crystal, space group, case, method, remark, result, measured
Co₄Si (cobalt silicide), "I4/m, No. 87", "-1.5% [001] uniaxial strain, lateral dimensions fixed", r2SCAN, -, mean distance to the closest neighbouring atom 2.437 Å; shortest center-to-vertex distance in the Co coordination polyhedron 2.437 Å; longest Co bond length in the first coordination shell 2.491 Å, -
Ag2CdGeTe3Se, Cm, -, HSE06, -, calculated band gap 0.6 eV, -
perovskite bismuth indate, "Pna2₁, No. 33", "vanadium-for-In substitution, defect formation energy minimized over growth conditions", r2SCAN with HSE06 band edges, -, "formation energy (charge -4, Fermi level at VBM) 16.10 eV", -
"NdCd(111)/hexagonal GaN(10-10), coincidence cell 2", -, -, r2SCAN+rVV10, this method failed a lab check: work of separation, interfacial work of separation 2.18 J/m2, -
Cu₁₃BeO (copper beryllium oxide), "P-3m1, No. 164", -, r2SCAN, -, formation energy from the elements -0.3 eV/atom, -
Ca₂Si₅N₈, "Cc, No. 9", T/K = 300, r2SCAN, -, phonon thermal conductivity in the a direction inside one 100 nm grain 4.3 W/m·K; intragranular κ_lat along the b axis (grain size 100 nm) 3.2 W/m·K; lattice thermal conductivity along the c axis within a single 100 nm grain 4.4 W/m·K, -
Sr-Pt-Al-Sn compound SrPt₂AlSn, "P2₁/m, No. 11", -, r2SCAN, -, "perceptual lightness L* 81; CIE 1976 a* coordinate -2; b* value 11; CIE 1976 a,b chroma 11", -
chalcopyrite AgGaSe2, I-42d, -, LDA, without LO-TO splitting, highest-frequency Γ mode without LO–TO splitting 250 cm-1, highest zone-centre phonon = 254.8 cm⁻¹ (Raman scattering)
Y-Mg-Cu compound YMg₂Cu₄, "I4/mmm, No. 139", -, r2SCAN, -, copper electric field gradient (V_zz) 1.33 ×10²¹ V/m²; Cu-site field-gradient asymmetry parameter 0.87; magnitude of the Cu quadrupole coupling constant 7.07 MHz; highest ν_NQR(Cu) 3.95 MHz, -
orthorhombic silicon diselenide, -, hole transport, r2SCAN+SOC, -, Seebeck coefficient S at T = 600 K and doping concentration 1e+18 cm⁻³ 699 uV/K; Seebeck coefficient S at T = 600 K and doping concentration 1e+19 cm⁻³ 501 uV/K; Seebeck coefficient S at T = 600 K and doping concentration 1e+20 cm⁻³ 304 uV/K; Seebeck coefficient S at T = 600 K and doping concentration 1e+21 cm⁻³ 121 uV/K, -
Dy₄GaSbS₉, "Aea2, No. 41", -, r2SCAN shifted to the HSE06 gap, -, "RI at 589 nm (along a) 2.92; refractive index at 589 nm for light polarized along b 2.85; n (E ∥ c, λ = 589 nm) 2.76", -
lanthanum ditelluride, "Pma2, No. 28", hole transport, r2SCAN+SOC, "The undoped crystal's own electrons and holes change the coefficient by 10 μV/K or more up to 10²⁰ per cm³ at 300 K, up to 10²⁰ at 600 K and up to 10²⁰ at 900 K, and the second set's often at heavier doping and lower temperature too. Those values hang on the overlap, and on giving electrons and holes the same relaxation time. r2SCAN can close a real gap. HSE06 gives these bands no gap", Seebeck coefficient S at T = 900 K and doping concentration 1e+18 cm⁻³ 72 uV/K; Seebeck coefficient S at T = 900 K and doping concentration 1e+19 cm⁻³ 74 uV/K; Seebeck coefficient S at T = 900 K and doping concentration 1e+20 cm⁻³ 82 uV/K; Seebeck coefficient S at T = 900 K and doping concentration 1e+21 cm⁻³ 38 uV/K, -
(100)-oriented Ag₂HgSnTe₂Se₂ surface, "C2, No. 5", -, r2SCAN+rVV10, -, surface χ (semilocal DFT) 4.83 eV; surface ionisation potential from a semi-local functional 4.95 eV, -
InSn₂Te₃ (indium tin telluride), "Immm, No. 71", -, r2SCAN+rVV10, -, N_5s(E_F) of In in states/(eV·In atom) 0.55; N_5p(E_F) of In in states/(eV·In atom) 0.12; N_5s(E_F) of Sn in states/(eV·Sn atom) 0.058; N_5p(E_F) of Sn in states/(eV·Sn atom) 0.21; N_5s(E_F) of Te in states/(eV·Te atom) 0.024; N_5p(E_F) of Te in states/(eV·Te atom) 0.30, -
(100)-oriented infinite-layer SrCuO₂ surface, "P4/mmm, No. 123", a half layer of CuO termination above SrO, r2SCAN, -, surface energy per unit area 1.1 J/m2, -
LiSrBiCl6, P-31c, -, r2SCAN+rVV10, -, E_hull 65 meV per atom; cohesive energy 3.48 eV/atom; density ρ 3.51 g/cm^3; ΔH_f (incl. SOC) -1.882 eV/atom, -
Be₂BO₃H, "R-3c, No. 167", +3% (0001) biaxial strain, PBEsol, -, directional harmonic mean hole mass ⟨1/m_h*⟩⁻¹ 1.493 mₑ; direction-averaged in-plane stress σ_ip (positive for tension) 11.19 GPa, -
Be5Te3Se2, I-4m2, interstitial H, r2SCAN with HSE06 band edges, -, transition level (-/+) above E_v 0.87 eV; transition level (-/+) below E_c 1.78 eV, -
Ba₄PtO₆ (barium platinum oxide), "R-3c, No. 167", negative charge carriers (e⁻), r2SCAN+SOC, -, peak thermoelectric power factor per relaxation time at 300 K 22 ×10¹⁰ W/(m K² s); peak thermoelectric power factor per relaxation time at 600 K 26 ×10¹⁰ W/(m K² s); peak thermoelectric power factor per relaxation time at 900 K 26 ×10¹⁰ W/(m K² s), -
K₂WF₇ (potassium tungsten fluoride), "C2/c, No. 15", -, r2SCAN+U, -, effective mass of electrons 19.00 mₑ, -
GaAlAs₂ (gallium aluminum arsenide), "P2/m, No. 10", -, r2SCAN, -, density ρ 4.367 g/cm^3; mean distance to the closest neighbouring atom 2.465 Å; lattice parameter along the a axis 6.954 Å; b 4.021 Å; c-axis length 7.093 Å; cell angle beta (conventional cell) 109.0 deg, -
SnNb3O8, Pmmm, -, r2SCAN, -, shear modulus 99 GPa; elastic modulus 260 GPa, -
AgZnGaTe3, Cm, -, HSE06+SOC, -, "intrinsic σ/τ along the most conductive axis at 600 K 0.0015 ×10¹⁸ per Ω m s; intrinsic σ/τ along the most conductive axis at 900 K 0.052 ×10¹⁸ per Ω m s; σ_2/τ (undoped, 600 K) 0.00069 ×10¹⁸ per Ω m s; σ_2/τ (undoped, 900 K) 0.021 ×10¹⁸ per Ω m s; undoped electrical conductivity over relaxation time along the third principal axis at 600 K 0.00046 ×10¹⁸ per Ω m s; undoped electrical conductivity over relaxation time along the third principal axis at 900 K 0.012 ×10¹⁸ per Ω m s", -
KNa₂HfCl₈ (potassium sodium hafnium chloride), "P2/m, No. 10", -, r2SCAN+rVV10, -, "electron effective mass m_n* (density of states) 4.7 mₑ; conduction-band effective DOS at 300 K 2.6e+20 cm⁻³; CB1–CB2 separation within the CBM spin channel 3.48 eV; hole effective mass m_h* 0.28 mₑ; m*_DOS,h 4.2 mₑ; N_V (300 K) 2.2e+20 cm⁻³", -
Y₂CuGe₄O₁₂, "P-1, No. 2", T/K = 600, r2SCAN, -, third-order force as a percentage of the second-order force for classical thermal displacements 21; four-phonon percentage of the total scattering rate of heat-carrying phonons 26; percentage contribution of tunneling to thermal conductivity 31, -
scandium(III) telluride, "Fddd, No. 70", "Sc vacancy (V_Sc) diffusion, ion charge: 3, path: the easiest that leads in all three directions", r2SCAN+rVV10 on a learned potential's paths, -, activation energy for migration in all three dimensions 1.79 eV, -
Sr2HgP2, I4/mmm, -, SOGGA, without LO-TO splitting, highest-frequency Γ mode without LO–TO splitting 351 cm-1, -
dihafnium nitride, "R-3m, No. 166", -, r2SCAN, -, unscreened Drude plasma energy 3.76 eV; lowest principal unscreened plasma frequency 3.08 eV; lowest-energy plasmon 8.61 eV; localized surface plasmon resonance quality factor −ε_1/ε_2 at 633 nm 0.03; solar absorptance of an opaque sample 47 %; daylight transmittance of a 10 nm film 29 %, -
CuPtF₆ (copper platinum fluoride), "R-3, No. 148", -, r2SCAN+rVV10, -, DOS near E_F (about ±0.2 eV) 0.651 states/eV per atom; near-E_F spin polarization -100 %; maximum local spin moment 0.788 μB, -
Cs₂CaFeI₆ (cesium calcium iron iodide), "C2/m, No. 12", -, HSE06, -, calculated band gap 3.3 eV, -
Si, -, "Br migration by the interstitial mechanism, diamond-cubic, charge +1", RPA+ on HSE06's orbitals, "The program warned of excitonic_instability at the lowest form or on the highest hop, so an electronic state may not be the lowest; At the highest saddle the closed shell isn't the lowest electronic state; If the spin changes on the way, to 2 unpaired electrons, the barrier in r2SCAN in the smaller cell could be as low as 1.60 eV; HSE06's gap at that k-point is only 0.20 eV in one structure, and the RPA is unsure at small gaps; The program warned of excitonic_instability; not checked against measurements", migration energy for three-dimensional diffusion 2.03 eV, -
La6WO12, R-3, "Cl on O's site, site 18f at 0.04 0.86 0.89", HSE06, -, donor level (0/+) above E_v 3.59 eV; donor level (0/+) below E_c 0.98 eV, -